DFT results

Task: estimate the r2SCAN result for Al2Si2Sr (P6_3/mmc).
Answer: aluminum 3p occupation number per atom 2.0, occupied Al 3p band center relative to the Fermi level -4.34 eV, silicon 3p occupation number per atom 3.5 and occupied Si 3p band center relative to the Fermi level -2.61 eV

Q: What does HSE06 + spin-orbit coupling give for p-type conduction in monoclinic Cu2S3Si?
A: The absolute Seebeck coefficient S(T = 600 K) at doping level N = 1e+18 cm⁻³ is 711 uV/K, the absolute Seebeck coefficient S(T = 600 K) at doping level N = 1e+19 cm⁻³ is 513 uV/K, the absolute Seebeck coefficient S(T = 600 K) at doping level N = 1e+20 cm⁻³ is 318 uV/K and the absolute Seebeck coefficient S(T = 600 K) at doping level N = 1e+21 cm⁻³ is 143 uV/K.

Q: What does r2SCAN with HSE06 band edges give for a Ca antisite on the Bi site in BiCa2O6V (Cmc2_1)?
A: The unpaired-electron count n_unp at a net charge of +2 is 1, the unpaired-electron count n_unp at a net charge of 0 is 1 and the unpaired-electron count n_unp at a net charge of -1 is 0.00.

Task: estimate the r2SCAN+rVV10 result for TeF6 (tellurium hexafluoride) (Pnma).
Answer: C11 29.3 GPa, C12 5.0 GPa, C13 5.6 GPa, C22 30.3 GPa, C23 7.0 GPa and C33 29.2 GPa

Task: estimate the r2SCAN result for TiNi (nitinol) (P31m).
Answer: titanium 3d occupation number per atom 3.0, occupied Ti 3d band center relative to the Fermi level -2.09 eV, nickel 3d occupation number per atom 8.8 and occupied Ni 3d band center relative to the Fermi level -2.46 eV

Task: estimate the r2SCAN result for the (100) surface plane of SrTiO3 (STO) (P2_1/m) (21.5 Å thick film).
Answer: surface ionization potential (IP) 5.7 eV
In the lab, SrTiO3 (cubic perovskite, Pm-3m) shows a surface ionisation energy of 7.5 eV ((001) face, photoelectron spectroscopy).

Task: estimate the r2SCAN result for the Mössbauer hyperfine parameters of 99Ru in IKO6Ru (P312).
Answer: ruthenium isomer shift referenced to metallic ruthenium -0.20 mm/s, eQV_zz(Ru) -1.14 mm/s, EFG V_zz (Ru) -14.7 ×10²¹ V/m² and Ru-site field-gradient asymmetry parameter 0.00

Task: estimate the r2SCAN result for Ir21Al2Cd (Immm).
Answer: average DOS within approximately ±0.4 eV of the Fermi level 0.775 states/eV per atom and enthalpy of mixing ΔH_mix from the Fm-3m end members Ir7Cd and Ir7Al -12.82 meV/atom